Calculated properties

According to DFT-r2SCAN, the 99Ru Mössbauer spectrum of Zr2RuPt5 in Pbam has a Ru isomer shift relative to Ru metal of -0.32 mm/s, an e²qQ for Ru of -0.24 mm/s, a V$_{zz}$(Ru) of -3.14 ×10²¹ V/m² and a quadrupole asymmetry parameter for ruthenium of 0.02.
According to DFT-r2SCAN, monoclinic Sc$_2$Ni$_2$Si in C2/c has a V$_{zz}$(Sc) of 2.66 ×10²¹ V/m², a quadrupole asymmetry parameter for scandium of 0.64, an abs(C$_Q$) for Sc of 14.1 MHz, a highest Sc NQR frequency of 2.90 MHz, a V$_{zz}$(Ni) of 4.28 ×10²¹ V/m² and a quadrupole asymmetry parameter for nickel of 0.13.
At the DFT-r2SCAN level, a carbon dopant on an oxygen site paired with a titanium dopant on a zirconium site (C$_{\mathrm{O}}$–Ti$_{\mathrm{Zr}}$) in baddeleyite (ZrO$_2$) shows a lowest total energy found for defects 3.88 Å apart minus that of the nearest pair in the -2 charge state of 0.41 eV, a lowest total energy found for defects 4.05 Å apart minus that of the nearest pair in the -2 charge state of 0.52 eV, a lowest total energy found for defects 4.27 Å apart minus that of the nearest pair in the -2 charge state of 0.47 eV, a lowest total energy found for defects 4.4 Å apart minus that of the nearest pair in the -2 charge state of 0.51 eV, a lowest total energy found for defects 4.47 Å apart minus that of the nearest pair in the -2 charge state of 0.47 eV and a lowest total energy found for defects 4.52 Å apart minus that of the nearest pair in the -2 charge state of 0.30 eV.
According to DFT-r2SCAN, trigonal Mg$_2$Ir$_3$Sb in P$\bar{3}$m1 has an incompressibility of 184 GPa.
According to DFT-r2SCAN, tetragonal TiTaC$_2$ in P4/mmm has a CIE L* of 64, an a* value of 2, a b* value of -6 and a C* value in CIELAB color space of 6.
According to DFT-r2SCAN, triclinic CaNiAu$_5$As$_3$ in P1 has a net spin moment of 0.00 Bohr magnetons per atom.
In experiments on As2S3 (P21/c), the band gap is 2.6 eV (orpiment, approximate). According to GW (G0W0@r2SCAN), orpiment (As2S3) in P21/c has a calculated E$_g$ of 2.99 eV.
At the DFT-r2SCAN level, tetragonal Lu$_3$GaAlN$_5$ in I4mm shows a conduction-band effective mass of 0.16 m0.
According to DFT-r2SCAN, Mn2IrRh2PtAl2 in I-4 has a volumetric mass density of 11.36 g/cm³, an average nearest-neighbor distance of 2.606 angstrom, a unit-cell parameter a of 6.044 angstrom and a unit-cell edge length c of 12.12 angstrom.
According to r2SCAN+rVV10, tetragonal Sr$_2$GaBi$_5$ in I4mm has a CIE L* of 87, an a* value of -1, a b* value of 2 and a C* value in CIELAB color space of 2.
At the MACE-MPA-0 (machine-learned potential) level, monoclinic Lu$_2$ScAlO$_6$ in C2/m (-3% uniaxial strain along [010]) shows a volume of 11.1 Å³ per atom.
According to MACE-MPA-0 (machine-learned potential), rhombohedral BaCrF$_6$ in R$\bar{3}$m has a softest optical mode frequency at q = 0 (negative if unstable) of 43.15 cm⁻¹.
At the DFT-PBEsol level, tetragonal HfFePd$_6$ in P4/mmm shows a mean density of states in a window of roughly ±0.2 eV centred on E$_F$ of 0.522 states/eV per atom, a spin polarization ratio near the Fermi energy of -20.30 %, a maximum site-projected spin moment of 3.353 Bohr magnetons, a magnetocrystalline anisotropy energy (MAE, easy axis positive) of 0.021 meV atom⁻¹, a uniaxial magnetocrystalline anisotropy constant K$_u$ (positive for easy axis) of 0.233 MJ/m³ and a μ$_{orb}$ of the most magnetic element of 0.081 Bohr magnetons.
At the DFT-HSE06 level, the (001) face of tetragonal ordered ZnTe$_{0.5}$Se$_{0.5}$ in P$\bar{4}$m2 (a half-occupied layer of Zn termination above Te, from the bulk band edges) shows a surface electron affinity (EA) of 3.49 eV.
According to r2SCAN+rVV10 with HSE06 band edges, a vertical tungsten ditelluride/molybdenum disulfide heterostructure of monolayers (remark: this method failed a lab check: barrier for holes) has a band offset VBM(MoS$_2$) − VBM(WTe$_2$) of -1.452 eV.
At the DFT-PBEsol level, rhombohedral RbMgZnBO$_3$Br$_2$ in R3 shows a static dielectric constant κ of 4.7.
According to HISS, a neutral Ge-on-W antisite (next to 3 Ge and 7 Si) in W3GeSi5 in Fmm2 (27-atom cell) has a mean density of states in a window of roughly ±0.4 eV centred on E$_F$ of 0.172 states/eV per atom.
According to r2SCAN+rVV10 shifted to the HSE06 gap, Rb2LiSrCl5 in Cmc21 has a static index of refraction (electronic only) of 1.61, an ion-clamped dielectric constant of 2.59, a refractive index at 589 nm of 1.63, a static electronic birefringence of 0.014, a birefringence value (Δn) at λ = 589 nm of 0.014 and a reciprocal dispersive power of 50.
At the DFT-r2SCAN level, orthorhombic Mg$_3$V$_2$O$_8$ in Cmce (+3.6% uniaxial strain along [001], other dimensions held) shows a softest optical mode frequency at q = 0 (negative if unstable) of 140.8 cm⁻¹, an average ε$_∞$ of 3.528 and a long-wavelength index of refraction (isotropic average) of 1.878.
According to PBEsol+DMFT at 600 K with U = 3.5 eV, paramagnetic, cubic CaMo$_2$O$_4$ in Fd$\bar{3}$m (u: 3.5, double counting: following, bands: pbesol, kelvin: 600) has a calculated paramagnetic-phase band gap from dynamical mean-field theory of 1.48 eV, a largest screened local moment along one axis from paramagnetic DMFT of 2.71 Bohr magnetons and a maximum instantaneous local moment along a single axis (DMFT) of 2.89 Bohr magnetons.
At the r2SCAN+rVV10 shifted to the HSE06 gap level, triclinic C$_{13}$H$_{11}$FO$_4$ in P$\bar{1}$ shows a photon energy at which the direct absorption coefficient reaches 1 μm⁻¹ of 3.63 eV, a calculated absorption onset relative to the band gap of 0.01 eV, a photon energy at which the direct absorption coefficient reaches 10 μm⁻¹ of 3.63 eV, an α at 589 nm (direct transitions only) of 0.00 per μm and a photovoltaic efficiency limit of a 0.5 μm film from direct optical transitions of 0.8 %.
At the SevenNet-l3i5 (machine-learned potential) level, cubic BaWF$_6$ in Fm$\bar{3}$m shows a softest optical mode frequency at q = 0 (negative if unstable) of 23.36 cm⁻¹.
At the DFT-r2SCAN level, orthorhombic CaLa$_7$Zn$_2$ in Amm2 shows a volume of 33.6 Å³ per atom.
At the r2SCAN with HSE06 band edges level, Si on Zn's site in ZnSiAsP in Cc (in the growth that favours it most) shows a defect formation energy at mid-gap of 1.34 eV.
At the DFT-r2SCAN level, triclinic ordered Sr$_3$Al$_2$As$_{0.5}$P$_{3.5}$ in P1 shows an As–neighbour distance averaged over the 2 closest atoms of 2.514 angstrom.
At the DFT-r2SCAN level, hexagonal Sc$_2$MgC in P6$_3$/mmc (remark: metallic, and in good metals electrons carry most of the heat) shows a B/G ratio of 1.88, a speed of longitudinal sound waves of 6.53 km s⁻¹, a transverse acoustic velocity of 3.64 km s⁻¹, an average elastic wave velocity v$_m$ of 4.06 km s⁻¹, a Debye temperature of 449 K and a minimum lattice thermal conductivity of 1.1 W m-1 K-1.
According to r2SCAN + spin-orbit coupling, electron transport in orthorhombic Ca$_2$Bi$_2$O$_7$ in Imma (remark: The undoped crystal's own electrons and holes change the coefficient by 10 μV/K or more up to 10¹⁸ per cm³ at 900 K, and the second set's often at heavier doping and lower temperature too. Those values hang on the gap, and on giving electrons and holes the same relaxation time. r2SCAN usually makes a gap too narrow. HSE06 gives these bands a gap of 1.93 eV) has an absolute Seebeck coefficient S(T = 300 K) at doping level N = 1e+18 cm⁻³ of -339 uV/K, an absolute Seebeck coefficient S(T = 300 K) at doping level N = 1e+19 cm⁻³ of -156 uV/K and an absolute Seebeck coefficient S(T = 300 K) at doping level N = 1e+20 cm⁻³ of -44 uV/K.
At the DFT-r2SCAN level, cubic MgLi$_3$ in Pm$\bar{3}$m (on the lattice of MgGa3) shows a mean density of states in a window of roughly ±0.2 eV centred on E$_F$ of 0.415 states/eV per atom.
According to r2SCAN+rVV10 shifted to the HSE06 gap, monoclinic Rb$_2$NpI$_4$Cl$_2$ in C2/m has a calculated absorption onset relative to the band gap of 0.25 eV, a photon energy at which the direct absorption coefficient reaches 10 μm⁻¹ of 3.59 eV, an α at 589 nm (direct transitions only) of 0.00 per μm and a photovoltaic efficiency limit of a 0.5 μm film from direct optical transitions of 10.6 %.
According to DFT-PBEsol, trigonal SrPtWO$_6$ in P312 (remark: doubtful) has a conduction-band effective mass of 2.49 m0.
At the r2SCAN+U level, Mn6O5F7 in C2 shows a B/G ratio of 3.09, a speed of longitudinal sound waves of 6.34 km s⁻¹, a transverse acoustic velocity of 3.02 km s⁻¹, an average elastic wave velocity v$_m$ of 3.39 km s⁻¹, a Debye temperature of 449 K and a minimum lattice thermal conductivity of 1.4 W m-1 K-1.
Experimentally, ReB2 (P63/mmc) has a bulk modulus of 383 GPa (hexagonal ReB2 type, 295 K, resonant ultrasound spectroscopy), a shear modulus of 276 GPa (polycrystal, 300 K, resonant ultrasound spectroscopy) and a Young's modulus of 642 GPa (polycrystal, 300 K, resonant ultrasound spectroscopy). According to DFT-HSE06, hexagonal ReB$_2$ in P6$_3$/mmc has a HSE06 bulk modulus of 368 GPa, a modulus of rigidity from HSE06 of 302 GPa and an E (HSE06) of 711 GPa.